According to r²SCAN+SOC, rhombohedral CoPd3 (space group R-3m) has a magnetic anisotropy constant of 3.00 MJ/m³, a magnetic anisotropy field of 12 T, a magnetic hardness parameter of 3.13, a bound on the energy product of 76 kJ/m³ and a spin magnetisation of 0.62 T. As measured, Co0.25Pd0.75 (alloy, Fm-3m) has a magnetic anisotropy constant of 0.07 MJ/m³ (perpendicular film anisotropy Ku = MsHk/2, 50 nm sputtered film on MgO seed, nominal composition, approximate). As measured, CoPd3 (alloy, Fm-3m) has a saturation moment per atom of 0.85 μB (magnetic induction).

According to r²SCAN+rVV10, P42/mnm MoO2(100) on Pnma NdScO3(001) (remark: this method failed a lab check: work of separation) has a work of separation of 1.28 J/m².